DFT results

Calculations on InOCl (space group Pmmn) with HSE06 yield a calculated least direct gap of 4.27 eV.
Experimentally, As2O3 (P21/c) has a density of 4020 kg/m³ (monoclinic (claudetite II)) and a cohesive energy of 4.1007 eV per atom (claudetite, 0 K). With r2SCAN, we obtain for claudetite II (As2O3) (space group P21/c) a density of 4.03 g/cm³, an energy above competing phases of -74 meV/atom and a cohesive energy of 4.12 eV/atom.
With r2SCAN, we obtain for TiBeGe (space group No. 129) an energy of formation of -0.41 eV per atom.
Calculations on Li5Pt3B (space group P-62m) with a learned potential yield a height above the crystal of the lowest other structure that a search finds, as a learned potential, and not DFT, relaxes both of 15 meV per atom.
In the lab, unstrained ZnTe (F-43m) shows a band gap of 2.26 eV. With PBE, we obtain for ZnTe (zinc telluride) (space group No. 216) (-0.8% biaxial strain in the (001) plane) a calculated smallest direct gap of 1.347 eV.
With PBEsol, we obtain for In2ScN3 (space group No. 164) (on the lattice of In2AlN3) a mean distance to the nearest neighbour of 2.222 Å and a mean distance from the Sc site to its 6 nearest neighbours of 2.187 Å.
With r2SCAN, we obtain for W2Ta (space group I4/mmm) a resistivity at 300 K of 4.3 μΩ cm.
Experiment gives CsHgBr3 (Pm-3m) a volume of 38.42 Å³/atom (diffraction). With r2SCAN, we obtain for CsHgBr3 (space group No. 221) (remark: doubtful) a volume of 35.3 Å³ per atom.
With r2SCAN, we obtain for La5LuGe2 (space group No. 38) a volume of 32.5 Å³ per atom.
With r2SCAN, we obtain for ordered Zr0.5Hf0.5NbN2 (space group No. 187) a lowest optical phonon at the zone centre (negative if imaginary) of 85.41 cm⁻¹.
Calculations on RbO3Br (space group No. 160) (-1% biaxial strain in the (0001) plane) with BLYP (remark: doubtful: it relaxed to a cell whose proportions differ from the given one's by over 8%) yield a volume of 20.5 Å³ per atom.
With r2SCAN, we obtain for LuSi2NbO8 (space group No. 119) a calculated band gap of 3.26 eV.
When Sr3(BO3)P (P63/mmc) is measured, the volume is 19.02 Å³/atom (diffraction). With PBE, we obtain for Sr3(BO3)P (space group P63/mmc) a volume of 19.4 Å³ per atom.
As measured, AlAs (F-43m) has a band gap of 2.23 eV (4 K). With PBE0, we obtain for zinc blende aluminum arsenide a calculated band gap of 2.84 eV.
Calculations on wurtzite magnesium selenide with PET-OMAD-S (machine-learned potential) yield a shear modulus (Hill average) of 11.25 GPa, a Young's modulus (Hill average) of 31.35 GPa, an elastic constant C11 of 66.30 GPa, an elastic constant C12 of 47.56 GPa, an elastic constant C13 of 35.40 GPa and an elastic constant C33 of 70.14 GPa.
In the lab, BaCu2O2 (I41/amd) shows a volume of 16.48 Å³/atom (diffraction). With PBEsol, we obtain for BaCu2O2 (space group I41/amd) a volume of 16.0 Å³ per atom.
Calculations on CaZn2P2 (space group No. 164) with PBEsol yield an energy of formation of -0.71 eV per atom.
When LiVO2 (R-3m) is measured, the density is 4.4 g/cm³. With r2SCAN+rVV10, we obtain for LiVO2 (space group Cm) (no spin) a density of 4.50 g/cm³ and a cohesive energy of 5.62 eV/atom.
With PBE, we obtain for the (110) surface of Li2AgPd (space group Fm-3m) (6.3 Å film) (remark: doubtful) a density of states within about 0.2 eV of the Fermi level of 0.290 states/eV per atom.
Calculations on CaTc2Si2 (space group No. 139) with r2SCAN yield a largest atomic moment of 0.74 μB, a magnetisation of 0.00 T, a size of the spin polarisation at Fermi level of 0.0 % and a lead of parallel spins over the best other order of -7 meV per magnetic atom.
Experiment gives Tl4PbTe3 (I4/mcm) a density of 9.07 g/cm³ (tetragonal, experimental density). Calculations on Tl4PbTe3 (space group No. 140) with r2SCAN+rVV10 yield a density of 9.04 g/cm³, an energy above competing phases of -27 meV/atom and a cohesive energy of 2.90 eV/atom.
Calculations on ScPb (space group No. 123) with r2SCAN (remark: the magnetic order is undecided) yield a largest atomic moment of 0.53 μB, a magnetisation of 0.17 T, a size of the spin polarisation at Fermi level of 19 % and a lead of parallel spins over the best other order of 0.0 meV per magnetic atom.
Calculations on CaMgNi4 (space group No. 216) with r2SCAN yield a calculated band gap of 0.00 eV.
With rSCAN, we obtain for ordered PbZr0.5Hf0.5O3 (space group No. 99) a calculated smallest direct gap of 2.854 eV.